DFT results

ZnSnAsP (Cc, no. 9), at 300 K by r²SCAN -> lattice contribution to the thermal conductivity parallel to a 22 W m⁻¹ K⁻¹, lattice thermal conductivity κl in the b direction 20 W m⁻¹ K⁻¹, lattice thermal conductivity along the c axis 23 W m⁻¹ K⁻¹; vs experiment: ZnSnAsP (alloy, I-42d): thermal conductivity = 2.3 W/(m K) (300 K, flash thermal diffusivity)
ZrTiRuN3 (P312, no. 149) by HSE06 -> E_form -1.02 eV atom⁻¹
(100)-oriented Ba3Al2Ge2 surface (Immm, no. 71), 4.3 Å film by PBEsol -> specific surface energy 0.71 J m-2
Pr3Ni6Si2 (Im-3m, no. 229) by r²SCAN -> ε2^inter(3 eV) 14, ε2^inter(5 eV) 6.5
Zr5SiBi3 (P63/mcm, no. 193) by r²SCAN (remark: metallic, and in good metals electrons carry most of the heat) -> Pugh ratio (K/G) 1.74, longitudinal wave speed cL 4.56 km s⁻¹, transverse sound velocity 2.60 km s⁻¹, mean sound speed 2.89 km s⁻¹, Debye temperature (ΘD) 306 K, κ_min 0.69 W m⁻¹ K⁻¹
PdAu6Al (Amm2, no. 38) by r²SCAN -> principal EFG component Vzz at the Pd site -4.17 ×10²¹ V/m², ηQ(Pd) 0.05, Pd quadrupolar coupling constant CQ (absolute value) 66.5 MHz, Pd NQR frequency ν_NQR (highest line) 20.0 MHz, principal EFG component Vzz at the Al site -0.63 ×10²¹ V/m², ηQ(Al) 0.94
TiRh2Ge2 (I4/mmm, no. 139) by HSE06 -> D(E) averaged from about 0.2 eV below to about 0.2 eV above EF 0.407 states/eV per atom, G_VRH 45.09 GPa, aggregate Young's modulus Y (VRH) 124.6 GPa, c11 230.3 GPa, c12 156.5 GPa, c13 126.8 GPa
alpha-Ca2P2O7, free carriers (electrons) by HSE06 with spin–orbit coupling -> peak τ-scaled power factor σS²/τ at 300 K 3.0 ×10¹⁰ W/(m K² s), peak τ-scaled power factor σS²/τ at 600 K 8.2 ×10¹⁰ W/(m K² s), peak τ-scaled power factor σS²/τ at 900 K 14 ×10¹⁰ W/(m K² s)
Ca2AgGa7 (P4mm, no. 99) by r²SCAN -> Ca 3d PDOS at EF (states/eV/Ca atom) 0.17, Ag 4d PDOS at EF (states/eV/Ag atom) 0.044, Ga 4s PDOS at EF (states/eV/Ga atom) 0.043, Ga 4p PDOS at EF (states/eV/Ga atom) 0.19
FeTa2O6 (P42/mnm), (110) surface, ending in 2 O over O by r²SCAN+U -> Δz of surface O (positive away from the slab center) -0.04 Å
CuNiGaF6 (P-31c, no. 163), at 300 K by r²SCAN+U -> Λ_median of heat-carrying phonons 5.3 nm, median group velocity vg of the heat carriers 2.1 km s⁻¹, median relaxation time of heat-carrying phonons 2.4 ps
TaW (P-1, no. 2) by r²SCAN -> Drude plasma energy ħΩ_p 5.57 eV, square root of the mean-square Fermi velocity 5.08 ×10⁵ m/s, interconnect figure of merit ρλ 9.09 ×10⁻¹⁶ Ω m², minimum plasma energy ħω_p 5.21 eV, highest plasma frequency ωp in any direction 6.03 eV, figure of merit ρλ along the optimal transport axis 7.99 ×10⁻¹⁶ Ω m²
YbIr2 (Fd-3m, no. 227) by r²SCAN -> B0 205 GPa
C2/m Al2O3(100) on Pmmm KAuO2(010) by r²SCAN+rVV10 -> work of separation (WoS) 0.29 J m-2, shortest nearest-neighbor distance across the interface 2.95 Å, potential step due to the interface dipole 0.61 eV
Ag2HgSiSe2Te2 (Pm), -3.6% uniaxial strain along [001], other dimensions held by MACE-MPA-0 (machine-learned potential) -> strain energy per atom 6.961 meV atom⁻¹, longitudinal stress in uniaxial tension (+) or compression (−) -2.117 GPa
Rb3Sc3HfS8 (R-3m, no. 166) by r²SCAN+rVV10 -> electron DOS effective mass 0.70 mₑ, effective density of states in the conduction band at 300 K 1.5e+19 per cm³, spacing of the two lowest CBs 0.18 eV, hole effective mass 0.72 mₑ, density of states effective mass of holes 1.9 mₑ, effective density of states at the valence band edge at 300 K 6.7e+19 per cm³